Simulation summary

- Ca1 Zn1 (Cmcm, #63): PBEsol volume 25.2 Å³/atom
- Ge1 Li3 O5 V1 (C2/m, #12): r²SCAN+U+rVV10 volume 8.6 Å³/atom
- zinc-blende GaSb: RPBE+SOC volume 31.1 Å³/atom
- rock-salt LiF: PBE volume 8.4 Å³/atom; vs experiment: volume = 8.17 Å³/atom (diffraction)
- Ca1 O4 S1 (I41/a, #88): PBE volume 11.9 Å³/atom; vs experiment: Ca1 O4 S1 (Cmcm): volume = 12.72 Å³/atom (diffraction)
- K5V3F20 (P-1): r²SCAN+rVV10 volume 13.8 Å³/atom
- epsilon-CoSi, pressure: 1.5 GPa: LDA volume 10.3 Å³/atom
- ordered BeTe0.5S0.5 (P-4m2, #115): PET-OMAD-S (machine-learned potential) volume 17.9 Å³/atom
- Pd1 S2 Se2 Zr1 (P-3m1, #164): r²SCAN+rVV10 volume 22.3 Å³/atom
- Ge6Si (R-3): r²SCAN+rVV10 volume 22.2 Å³/atom
- K2 S2 (P-62m, #189): r²SCAN+rVV10 volume 29.8 Å³/atom
- AlB2-type NbB2 (P6/mmm): SCAN volume 9.2 Å³/atom
- Sc1 Te6 Tm3 (Fdd2, #43): r2SCAN volume 32.8 Å³/atom
- Br4 La1 Na3 O1 (P4/nmm, #129): r2SCAN volume 25.1 Å³/atom
- wurtzite-derived BeCN2: PBE volume 6.2 Å³/atom
- ordered Ga0.5Al0.5Te (I4cm, #108): r²SCAN+D4 volume 29.4 Å³/atom
- Ge1 Mg1 N2 (I-42d, #122): PET-OMAD-S (machine-learned potential) volume 11.8 Å³/atom
- Ga3 Y2 (Fdd2, #43): PBE volume 21.7 Å³/atom
- Cu2 Li1 Si1 (Fm-3m, #225): r2SCAN volume 11.7 Å³/atom; vs experiment: volume = 12.04 Å³/atom (diffraction)
- antifluorite Rb2Te (Fm-3m), -2% uniaxial strain along [001]: LDA volume 46.5 Å³/atom
- Cl6 Li2 Ti1 (P-31m, #162): r²SCAN+rVV10 volume 21.0 Å³/atom
- wurtzite CdSe, pressure: 1 GPa: revPBE volume 29.8 Å³/atom; vs experiment: CdSe (P63mc) at ambient pressure: volume = 28.05 Å³/atom (diffraction)
- rock-salt MgSe, [110] axis strained uniaxially by +3%: PBE volume 21.8 Å³/atom
- Bi2 Pb1 S4 (R-3m, #166): PBEsol volume 26.2 Å³/atom; vs experiment: Bi2 Pb1 S4 (Pnma): volume = 24.86 Å³/atom (diffraction)
- Li4IrN2 (Immm): r2SCAN volume 12.8 Å³/atom
- Fe2 Mn1 Ta3 (P-3m1, #164): PBE volume 14.4 Å³/atom
- Ag1 Cu1 I2 (P-4m2, #115): GFN1-xTB (tight binding) volume 32.7 Å³/atom
- Al1 B1 N1 P1 (R3m, #160): r²SCAN+D3(BJ) volume 11.3 Å³/atom
- B1 La1 N1 Ni1 (P4/nmm, #129): MACE-MPA-0 (machine-learned potential) volume 13.2 Å³/atom; vs experiment: volume = 13.29 Å³/atom (diffraction)
- Hf1 V2 (P6/mmm, #191): PBE volume 16.9 Å³/atom; vs experiment: Hf1 V2 (Fd-3m): volume = 16.80 Å³/atom (diffraction)
- GaTeCl (P63mc): r²SCAN+D4 volume 30.8 Å³/atom; vs experiment: GaTeCl (Pnnm): volume = 28.80 Å³/atom (diffraction)
- Ir1 Rb1 Si1 (P4/nmm, #129): r2SCAN volume 31.9 Å³/atom